First-principles data

Formula & Symmetry & System & Method & Atomic volume [A^3/atom] & experiment \\
\hline
Zn6S5Te & R3 & - & WC & 21.0 & - \\
PdV$_{3}$S$_{6}$ & P$\bar{1}$, no. 2 & - & DFT (r2SCAN) & 17.3 & - \\
PtCuAgSb & F-43m & - & DFT (r2SCAN) & 16.9 & - \\
MoSi2-type Ti$_{2}$Pd & I4/mmm, no. 139 & - & r²SCAN-L & 16.1 & volume = 16.00 Å³/atom (diffraction) \\
Ag$_{6}$NiBr$_{12}$ & R$\bar{3}$, no. 148 & - & r²SCAN+U+rVV10 & 26.1 & - \\
Fe$_{2}$Co$_{3}$Si & P$\bar{3}$m1, no. 164 & - & SevenNet-l3i5 (machine-learned potential) & 11.0 & - \\
K2Pd(IO3)6 & R-3 & - & DFT (r2SCAN) & 15.4 & - \\
La$_{3}$RhPt$_{2}$Sn$_{3}$ & P$\bar{6}$2m, no. 189 & - & PET-MAD-S 1.6 (machine-learned potential) & 23.7 & - \\
Cu2ZnBr4 & P-42m & at 3 GPa & AM05 & 23.0 & - \\
RbSb$_{4}$F$_{13}$ & I4/m, no. 87 & - & r²SCAN+rVV10 & 15.8 & volume = 16.92 Å³/atom (diffraction) \\
VNi$_{4}$Ga$_{3}$ & P4/mmm, no. 123 & - & DFT (r2SCAN) & 12.0 & - \\
CoPd3Au & Cm & - & DFT (r2SCAN) & 14.9 & - \\
LiSbO$_{2}$ & P2$_{1}$/c, no. 14 & - & r²SCAN+rVV10 & 14.8 & - \\
LuSbSe & I4/mmm, no. 139 & - & CAM-B3LYP+SOC & 24.8 & - \\
BeGeN$_{2}$ & P$\bar{4}$m2, no. 115 & - & r²SCAN+rVV10 & 9.2 & - \\
YMgRhPd & F$\bar{4}$3m, no. 216 & - & DFT (r2SCAN) & 18.1 & - \\
Cu$_{2}$InAlS$_{4}$ & I$\bar{4}$, no. 82 & - & r²SCANh & 19.8 & - \\
Pd5Pt & P4/mmm & - & hybrid DFT (HSE06) & 14.9 & - \\
RbCN & Pmmn, no. 59 & - & MACE-MPA-0 (machine-learned potential) & 26.1 & - \\
Cu7Ag & P-1 & - & DFT (r2SCAN) & 12.2 & - \\
K$_{2}$ThTeO$_{6}$ & Fm$\bar{3}$m, no. 225 & - & DFT (r2SCAN) & 15.0 & - \\
3R-WS2 & R3m & +0.5% uniaxial strain along [1-100] & rev-vdW-DF2 & 18.0 & unstrained WS2 (R3m): volume = 17.74 Å³/atom (diffraction) \\
Cu$_{2}$CdGeTe$_{2.5}$Se$_{1.5}$ & I$\bar{4}$2m, no. 121 & random-alloy phase & r²SCAN+rVV10 & 26.1 & - \\
Mg$_{2}$CoPd & Fm$\bar{3}$m, no. 225 & - & DFT (r2SCAN) & 15.4 & - \\